Calculations on Al1 N1 Zr3(010) (Cmcm) (terminated by a half-occupied layer of Al over 2 Zr) with DFT-r2SCAN yield a work function of 3.81 eV.

With DFT-r2SCAN, we obtain for V₂CAs MAX phase a G of 130 GPa and a Young's modulus of elasticity of 326 GPa.

Calculations on P2 Ti1 W1 (P3̄m1) with DFT-r2SCAN yield an optical dielectric constant (real part, 633 nm) of -2.6 and an ε″(633 nm) of 24.

With DFT-r2SCAN, we obtain for F1 O3 Se1 Y1 (P2₁/c) a unit-cell parameter a of 6.589 Å, a lattice parameter b of 6.911 Å, a c of 7.193 Å and a lattice parameter β (conventional cell) of 98.97 °. In experiments on F1 O3 Se1 Y1 (P21/c), a = 6.577, b = 6.897, c = 7.173 Å (on the paper's own axes).

With DFT-HSE06, we obtain for CuAl2(P2O7)2 (P21/c) a calculated smallest direct gap of 4.27 eV.

Calculations on Fe3 O8 Rh1 Zn2 (R3̄m) with r2SCAN+U yield a high-frequency edge of the phonon DOS of 657 cm-1, a mean phonon frequency of 359 cm-1, a Debye temp. (from avg. phonon frequency) of 688 K, a maximum phonon gap width Δω_max of 0 cm-1, an E_ZPE of 66.7 meV atom⁻¹ and a mass-specific isochoric heat capacity at 298 K of 0.505 J/g·K.

Calculations on Ca1 Cu1 Sn2 (Immm) with DFT-r2SCAN yield a resistivity × MFP, worst axis of 36.0 ×10⁻¹⁶ Ω m².

Calculations on Ni2 Pt2 Rh1 W1 (Pmc2₁) with DFT-r2SCAN yield a platinum 5d occupation number per atom of 8.9 and a normalized first moment of the occupied Pt 5d projected density of states about EF of -3.87 eV.

With r2SCAN+rVV10, we obtain for AgCdGaTe3 (Cm) a net spin moment of 0.00 μB per atom.

With DFT-r2SCAN, we obtain for Ca2 Ga3 Ru2 (C2/m) a Ru quadrupolar coupling magnitude of 116 MHz and a maximum ruthenium nuclear quadrupole resonance (NQR) frequency of 33.7 MHz.

Calculations on Ga2 Y2 Zn1 (P4/mbm) with DFT-r2SCAN yield a wavelength of the dip in R(λ) of 540 nm and a reflectance at the dip minimum of 45 %.

With DFT-r2SCAN, we obtain for B6 Ba1 Ni12 (R3̄m) (remark: without LO-TO splitting) a highest-frequency Γ mode without LO–TO splitting of 608 cm-1.

With Boltzmann equation in r2SCAN+rVV10, we obtain for CsRbHfO3 (Pnma) (temperature: 300) an average κ_lat (r2SCAN+vdW, 300 K) of 1.55 W/(m K), a lattice thermal conductivity along the least conductive direction at 300 K (BTE, r2SCAN) of 1.15 W/(m K), an anisotropy factor κ_lat(max)/κ_lat(min) at T = 300 K from the BTE with the r2SCAN meta-GGA of 2.00, a mean fractional phonon linewidth at T = 300 K from r²SCAN Boltzmann transport calculations of 3.42 % and an off-diagonal fraction κOD/κL at 300 K (BTE, r2SCAN) of 14.38 %.

Calculations on O4 Re1 Zr1 (I4₁md) with DFT-HSE06 yield an average altermagnetic spin splitting (HSE06) of 0.125 eV.

Calculations on nitrogen incorporated on the oxygen sublattice (site 1 of 2) in Co1 Na1 Ni2 O6 (C2/m) (sublattice concentration 1/30) with PBEsol+DMFT yield a largest paramagnetic-state d-shell local moment at long times of 0.679 μB and a largest instantaneous d-shell magnetic moment of 1.515 μB.

Calculations on MgSc2WO4N2 (P1) with DFT-r2SCAN yield a G of 90 GPa and a Young's modulus of elasticity of 232 GPa.

Calculations on Ag5 La6 Sc1 (Cmmm) with DFT-r2SCAN (remark: metallic, and in good metals electrons carry most of the heat) yield a bulk-to-shear modulus ratio of 3.11, a longitudinal sound velocity of 3.18 km/s, a transverse sound velocity of 1.51 km/s, a mean acoustic wave velocity of 1.70 km/s, a Debye temperature θD of 166 K and a κL,min of 0.37 W/(m K).

With DFT-r2SCAN, we obtain for SnSb4As3 (R3m) a bulk modulus B0 of 35 GPa.

Calculations on Al1 As1 O4 Sn1 (P2₁) with r2SCAN+rVV10 yield a heat of formation of -2.04 eV/atom.

Calculations on La1 O9 Sc5 (Cm) with DFT-HSE06 (remark: doubtful: the cell and its end members may not have kept one structure) yield a mixing enthalpy with respect to C2/m Sc₂O₃ and C2/m La₂O₃ of 52.41 meV atom⁻¹.

Calculations on Ag1 Sc2 (I4/mmm) with DFT-r2SCAN yield a resistivity × MFP, worst axis of 31.1 ×10⁻¹⁶ Ω m² and a degree of spin polarization of the current of -16 %.

With r2SCAN+U, we obtain for pyrochlore Mn₂In₂O₇(110) (terminated by a half-occupied layer of MnIn over 2 O, from the bulk band edges) a surface electron affinity (EA) of 4.45 eV.

Calculations on RbZnP (P-6m2) (on the lattice of KZnP) with PBEsol+U+SOC yield a calculated direct band gap of 1.127 eV.

Calculations on Fe3 Ir13 (Amm2) with DFT-r2SCAN (remark: metallic, and in good metals electrons carry most of the heat) yield a bulk-to-shear modulus ratio of 1.75, a longitudinal sound velocity of 5.32 km/s, a transverse sound velocity of 3.03 km/s, a mean acoustic wave velocity of 3.37 km/s, a Debye temperature θD of 417 K and a κL,min of 1.1 W/(m K).

Calculations on Cr4 Cu1 Se8 Zn1 (F4̄3m) with DFT-r2SCAN yield a magnetic polarization J of 0.45 T and a spin polarization at the Fermi level of 69 %.

With DFT-r2SCAN, we obtain for Rh1 Si1 Y1 (Pnma) a heat of formation of -1.11 eV/atom.

Calculations on B1 La1 N2 (P1̄) (evaluated at temperature T = 600 K) with DFT-r2SCAN yield a lattice thermal conductivity (κl) along [100] of 2.0 W/(m K), a LTC along the b-axis of 1.8 W/(m K) and a κL,c of 2.4 W/(m K).

With r2SCAN+rVV10 with HSE06 band edges, we obtain for P21/c MoO2(10-1) on P21/m HfSe3(001) (remark: this method failed a lab check: a barrier's change between two metals on one substrate) an n-SBH of 0.81 eV and a p-SBH of 0.02 eV.

Calculations on Sm2 Tl1 (Pmmn) with DFT-r2SCAN yield an orbital-resolved DOS at EF for Sm 5d (eV⁻¹ per Sm atom) of 0.54, an orbital-resolved DOS at EF for Tl 6s (eV⁻¹ per Tl atom) of 0.008 and an orbital-resolved DOS at EF for Tl 6p (eV⁻¹ per Tl atom) of 0.23.

With DFT-r2SCAN, we obtain for Ba1 Ni1 Te2 (Cmcm) a volume per atom of 32.8 Å³/atom.

Calculations on R3c Ag3AsS3(11-20) on R-3m KErS2(0001) with r2SCAN+rVV10 with HSE06 band edges (remark: 4f levels left out) yield a valence band step from KErS₂ to Ag₃AsS₃ of -0.80 eV and a conduction band step from KErS₂ to Ag₃AsS₃ of -2.22 eV.

Calculations on Mg2Hg4STe5 (P3m1) with AM05 (remark: doubtful: it includes the strain energy of another functional's geometry) yield a heat of formation of -0.37 eV/atom.